{"compound": "davemaoite (calcium metasilicate)", "space_group": "#221", "system": "-4.5% uniaxial strain along [001]", "method": "PET-OMat-S (machine-learned potential)", "volume per atom [Å3/atom]": 9.2, "measured": "unstrained CaSiO3 (P-1): volume 12.18 Å³/atom (diffraction)"}